First-principles data

r²SCAN predicts that Sn3Pd13Ni4 (P4/mmm) has a V/N of 14.8 Å^3/atom. SevenNet-l3i5 (machine-learned potential) gives ThOsH6 (R-3m) a V/N of 9.0 Å^3/atom. r2SCAN+rVV10 gives PuLiNa2Br6 (R3) a V/N of 29.2 Å^3/atom. r²SCAN gives Nb2PS (Pmm2) a V/N of 15.8 Å^3/atom. r²SCAN predicts that Al3InAsSb3 (Pm) has a V/N of 29.1 Å^3/atom. MACE-MPA-0 (machine-learned potential) predicts that Pd2V (Cmcm) has a V/N of 14.7 Å^3/atom. Measurements on Pd2V (Immm) find a volume of 14.18 Å³/atom (diffraction). r²SCAN predicts that ScTi2Ir3 (P4/mmm) has a V/N of 15.5 Å^3/atom. r²SCAN gives Zn3Ba (R-3m) a V/N of 24.4 Å^3/atom. r2SCAN+U predicts that VTiCaO5 (C2/c) has a V/N of 12.3 Å^3/atom. r2SCAN+U predicts that chromic arsenate (CrAsO4) (I4_1md) has a V/N of 9.6 Å^3/atom. GGA-PBEsol predicts that Al2MnCr (P4mm) has a V/N of 12.4 Å^3/atom. r2SCAN+U+rVV10 gives Rb2MnI2Br4 (I4/mmm) a V/N of 33.2 Å^3/atom. r²SCAN gives YRuRhSi2 (I-4m2) a V/N of 16.4 Å^3/atom. r2SCAN+rVV10 gives CuSnO3 (Ibca) a V/N of 11.5 Å^3/atom. GGA-PBEsol predicts that cubic Mn7LaO12 (at 4 GPa) has a V/N of 9.9 Å^3/atom. PET-MAD-S 1.6+D3(BJ) (machine-learned potential) gives Sr2Ra4Se5S (C2/m) a V/N of 35.6 Å^3/atom. r²SCAN predicts that CuY2Si3 (P6/mmm) has a V/N of 18.7 Å^3/atom. HSE12s gives CsCuAs (C2/m) a V/N of 32.1 Å^3/atom. r²SCAN gives Ti6Sc6ON10 (C2/m) a V/N of 10.8 Å^3/atom. GGA-PBEsol predicts that 3R-RhCuO2 has a V/N of 11.5 Å^3/atom. As measured, it has a volume of 11.71 Å³/atom (diffraction). r2SCAN+rVV10 predicts that Er2HoTl3Te6 (C2/m) has a V/N of 33.5 Å^3/atom. SevenNet-l3i5+D3(BJ) (machine-learned potential) gives AgGaOS (P21/c) a V/N of 17.9 Å^3/atom. HSE gives Mg5CdZn2O8 (P4/mmm) a V/N of 10.1 Å^3/atom. PBE0 predicts that RaLuAcTiO6 (F-43m) has a V/N of 14.2 Å^3/atom.